DFT results

| formula | symmetry | observed | theory | remark | result |
|---|---|---|---|---|---|
| AuYBa2O6 | Fm-3m | - | r²SCAN | - | gap slope with pressure 27.7 meV/GPa; calculated gap slope with log volume -3.93 eV; calculated least direct gap slope with log volume -3.93 eV; hydrostatic bulk modulus 142 GPa |
| Al4CON2 | I-42m | - | r²SCAN | - | gap slope with pressure 0.4 meV/GPa; calculated gap slope with log volume -0.07 eV; calculated least direct gap slope with log volume -0.26 eV; hydrostatic bulk modulus 188 GPa |
| RbAlAs2O7 | P-1 | - | r²SCAN | - | gap slope with pressure 58.4 meV/GPa; calculated gap slope with log volume -3.23 eV; calculated least direct gap slope with log volume -3.25 eV; hydrostatic bulk modulus 55.4 GPa |
| K2Na3P3O10 | C2/c | - | r²SCAN | - | gap slope with pressure 74.5 meV/GPa; calculated gap slope with log volume -3.15 eV; calculated least direct gap slope with log volume -3.15 eV; hydrostatic bulk modulus 42.3 GPa |
| AgDyTe2 | P-421m | - | r2SCAN+rVV10 | 4f levels left out | gap slope with pressure -27.2 meV/GPa; calculated gap slope with log volume 1.31 eV; calculated least direct gap slope with log volume 1.07 eV; hydrostatic bulk modulus 48.1 GPa |
| Na6SrI8 | Fm-3m | - | r2SCAN+rVV10 | - | gap slope with pressure 161 meV/GPa; calculated gap slope with log volume -2.62 eV; calculated least direct gap slope with log volume -2.62 eV; hydrostatic bulk modulus 16.2 GPa |
| ordered Ta0.5Nb0.5VO3 | R3 | - | r2SCAN+U | - | gap slope with pressure -4.9 meV/GPa; calculated gap slope with log volume 0.88 eV; calculated least direct gap slope with log volume 0.55 eV; log moment slope with log volume 0.89; hydrostatic bulk modulus 178 GPa |
| Sn4Ca4Sr3 | Immm | - | r²SCAN | - | gap slope with pressure 34.6 meV/GPa; calculated gap slope with log volume -1.09 eV; calculated least direct gap slope with log volume -1.09 eV; hydrostatic bulk modulus 31.5 GPa |
| GaSbF6 | C2/m | - | r²SCAN | - | gap slope with pressure 28.0 meV/GPa; calculated gap slope with log volume -0.67 eV; calculated least direct gap slope with log volume -0.63 eV; hydrostatic bulk modulus 23.9 GPa |
| TlHPO3 | P21/c | - | r²SCAN | - | gap slope with pressure -64.2 meV/GPa; calculated gap slope with log volume 1.26 eV; calculated least direct gap slope with log volume 1.08 eV; hydrostatic bulk modulus 19.6 GPa |
| VF4 | Cmmm | - | r2SCAN+U+rVV10 | - | gap slope with pressure -53.3 meV/GPa; calculated gap slope with log volume 1.02 eV; calculated least direct gap slope with log volume 0.36 eV; log moment slope with log volume 0.04; hydrostatic bulk modulus 19.1 GPa |
| Fe2CrO4 | P41 | - | r2SCAN+U | - | gap slope with pressure 1.5 meV/GPa; calculated gap slope with log volume -0.30 eV; calculated least direct gap slope with log volume 0.61 eV; log moment slope with log volume 0.22; hydrostatic bulk modulus 197 GPa |
| ordered Na0.5Li0.5YbF4 | Cmcm | - | r²SCAN | - | gap slope with pressure -1.2 meV/GPa; calculated gap slope with log volume 0.11 eV; calculated least direct gap slope with log volume 0.01 eV; log moment slope with log volume 0.00; hydrostatic bulk modulus 88.6 GPa |
| Co3SrO6 | C2/m | - | r2SCAN+U | - | gap slope with pressure -18.9 meV/GPa; calculated gap slope with log volume 2.24 eV; calculated least direct gap slope with log volume 2.02 eV; log moment slope with log volume 2.14; hydrostatic bulk modulus 119 GPa |
| CaFeO(AsO4) | P212121 | - | r2SCAN+U | - | gap slope with pressure -17.5 meV/GPa; calculated gap slope with log volume 1.28 eV; calculated least direct gap slope with log volume 1.44 eV; log moment slope with log volume 0.05; hydrostatic bulk modulus 73.5 GPa |
| Ca2HgPb | Fm-3m | - | r²SCAN | - | gap slope with pressure 1.5 meV/GPa; calculated gap slope with log volume -0.06 eV; calculated least direct gap slope with log volume -0.06 eV; hydrostatic bulk modulus 38.7 GPa |
| V2AgO6 | P-1 | - | r²SCAN | - | gap slope with pressure -28.4 meV/GPa; calculated gap slope with log volume 2.40 eV; calculated least direct gap slope with log volume 0.66 eV; log moment slope with log volume 1.59; hydrostatic bulk modulus 84.4 GPa |
| TiSnO3 | P21/m | TiSnO3 (R-3): bulk modulus 23 GPa (synchrotron powder diffraction in a diamond anvil cell to 19 GPa) | r2SCAN+rVV10 | - | gap slope with pressure -54.6 meV/GPa; calculated gap slope with log volume 2.56 eV; calculated least direct gap slope with log volume 1.49 eV; hydrostatic bulk modulus 46.8 GPa |
| CuYCaSe3 | P21/m | - | r²SCAN | - | gap slope with pressure -28.4 meV/GPa; calculated gap slope with log volume 1.50 eV; calculated least direct gap slope with log volume 1.10 eV; hydrostatic bulk modulus 53.0 GPa |
| Sr2BiAlSe5 | Cmc21 | - | r2SCAN+rVV10 | - | gap slope with pressure -16.6 meV/GPa; calculated gap slope with log volume 0.74 eV; calculated least direct gap slope with log volume -0.02 eV; hydrostatic bulk modulus 44.4 GPa |
| Co2Na4Rb2O5 | P42/mnm | - | r2SCAN+U | - | gap slope with pressure 84.4 meV/GPa; calculated gap slope with log volume -3.95 eV; calculated least direct gap slope with log volume -3.93 eV; log moment slope with log volume 0.08; hydrostatic bulk modulus 46.9 GPa |
| WHfO4 | Cmmm | - | r2SCAN+U | - | gap slope with pressure -10.0 meV/GPa; calculated gap slope with log volume 2.41 eV; calculated least direct gap slope with log volume 1.91 eV; log moment slope with log volume 0.25; hydrostatic bulk modulus 242 GPa |
| V2O5 | Cmcm | V2O5 (Pmmn): bulk modulus 50 GPa | r2SCAN+rVV10 | - | gap slope with pressure -12.4 meV/GPa; calculated gap slope with log volume 0.30 eV; calculated least direct gap slope with log volume -0.70 eV; hydrostatic bulk modulus 24.0 GPa |
| VMgSi2O6 | C2/c | - | r2SCAN+U | - | gap slope with pressure -7.3 meV/GPa; calculated gap slope with log volume 0.90 eV; calculated least direct gap slope with log volume 0.92 eV; log moment slope with log volume 0.21; hydrostatic bulk modulus 122 GPa |